formula & space group & system & functional & remark & average volume per atom [Å^3/atom] & measured \\
\hline
triclinic C14H20CoCuN4O12 & P-1, #2 & - & r²SCAN+rVV10 & - & 8.9 & - \\
orthorhombic Sr2SnN & Cmcm, #63 & - & r²SCAN+rVV10 & - & 25.2 & - \\
orthorhombic TiVCr2N4 & Pmm2, #25 & - & PET-OMat-S (machine-learned potential) & - & 8.9 & - \\
rhombohedral KTlI2 & R-3m, #166 & - & r2SCAN & - & 44.4 & - \\
monoclinic LaZnIn2 & C2/m, #12 & - & PBEsol & - & 24.3 & - \\
tetragonal MgC2 & P4_2/mnm, #136 & - & LDA & - & 12.2 & - \\
tetragonal CdHgZn2Se4 & I-4, #82 & - & r²SCAN+SOC & - & 25.6 & - \\
orthorhombic Sr3Zn4 & Cmcm, #63 & - & r2SCAN & - & 27.3 & - \\
triclinic Gd3Y13O24 & P1, #1 & - & r2SCAN & - & 15.1 & - \\
ScAgSe2 & P-421m & - & r2SCAN & - & 21.9 & - \\
rhombohedral Li2CaMgBr6 & R3, #146 & - & vdW-DF & - & 28.1 & - \\
rock-salt ZnTe & Fm-3m & - & LDA & - & 21.8 & ZnTe (F-43m): volume 28.08 Å³/atom (diffraction) \\
Ag2HfTeO6 & P-31c & - & r2SCAN & - & 14.2 & - \\
W3Te2 & P21/m & no spin & r²SCAN+rVV10 & - & 22.4 & - \\
monoclinic InAlN2 & Cm, #8 & - & PET-MAD-S 1.6 (machine-learned potential) & - & 12.8 & - \\
Heusler Co2MnGa & Fm-3m & - & HISS & doubtful & 13.9 & - \\